DFT results

UKCs2Br6 (Fm-3m, cubic) by r2SCAN+U -> absolute value of the spin moment μS at the U site (SOC included) 2.67 μB, total spin magnetization with SOC 2.90 μB per formula unit
VTi4CN4 (I4/mmm, tetragonal) by r²SCAN -> ΔHf -1.65 eV per atom
monoclinic HfO2 (P21/c), Sn on Hf's site next to interstitial H by r²SCAN -> pairing energy (Sn_Hf^{×} + H_i^{•} ⇌ (Sn_Hf-H_i)^{•}, positive means attraction) 0.07 eV, pairing energy (Sn_Hf^{×} + H_i′ ⇌ (Sn_Hf-H_i)′, positive means attraction) 0.10 eV, pairing energy (Sn_Hf′′ + H_i′ ⇌ (Sn_Hf-H_i)′′′, positive means attraction) -0.14 eV
VCo3Se2S2 (Cmm2, orthorhombic) by r²SCAN -> elastic tensor component C11 65.1 GPa, elastic tensor component C12 29.8 GPa, elastic tensor component C13 13.0 GPa, elastic tensor component C22 95.0 GPa, elastic tensor component C23 22.6 GPa, elastic tensor component C33 87.6 GPa
Ti5Cr5La9CaO30 (P1, triclinic) by r2SCAN+U -> hull distance 17 meV/atom, crystallographic density Dx 6.25 g/cm^3
WNbS5 (P1, triclinic) by r2SCAN+rVV10 -> calculated E_gap 0.13 eV
bilayer with ZrSSe on top of PtSTe by HSE06 with r2SCAN's spin-orbit shift (remark: unreliable, as it has next to no gap) -> calculated band gap of PtSTe 1.23 eV, calculated band gap of ZrSSe 1.38 eV
GdLiSeS (R3m, rhombohedral) by r²SCAN -> dE_g/dP -87.6 meV/GPa, calculated derivative of the band gap with respect to ln V 3.87 eV, calculated slope of the minimum direct gap vs. ln(V/V0) 4.28 eV, normalized volume derivative of the magnetic moment, (V/M)(dM/dV) 0.01, bulk modulus under hydrostatic loading 44.2 GPa
ε-Ti2N by r²SCAN -> volume per atom 12.3 Å³/atom; vs experiment: volume 12.37 Å³/atom (diffraction)
(10-10) Pb6SiO8 surface (P31c, trigonal) by r²SCAN -> surface ionization energy 5.26 eV
PaCs2S3 (Cmcm, orthorhombic) by HSE06 -> magnitude of the largest Pa magnetic moment within atomic spheres 0.76 μB
MgSi (P2_1/m, monoclinic) by r²SCAN -> ΔHf -0.03 eV per atom
Ga3MnY3Ge2 (P-62m, hexagonal) by r²SCAN -> plasma frequency 2.02 eV, √⟨v_F²⟩ 2.64 ×10⁵ m/s, ρλ 33.7 ×10⁻¹⁶ Ω m², ħω_p,min 1.84 eV, maximum Drude plasma frequency 2.33 eV, ρ0λ along the best axis 27.3 ×10⁻¹⁶ Ω m²
Co3CdO4 (R-3m, rhombohedral) by r²SCAN (remark: not the ground state; doubtful: the run may have ended in a false, metastable or unconverged electronic or spin state) -> lowest zone-center optical phonon frequency (negative if imaginary) -405.4 cm⁻¹
C3H6N10O2 (Pc, monoclinic) by r2SCAN+rVV10 -> energy separation between the two highest valence bands 0.00 eV
PaI4Cl (I4/m, tetragonal) by r2SCAN with spin–orbit coupling -> VB spin splitting 0.00 meV, α (VB spin splitting) 0.00 eV Å, spin-splitting energy ΔE (CB) 0.00 meV, CB spin-splitting coefficient α 0.00 eV Å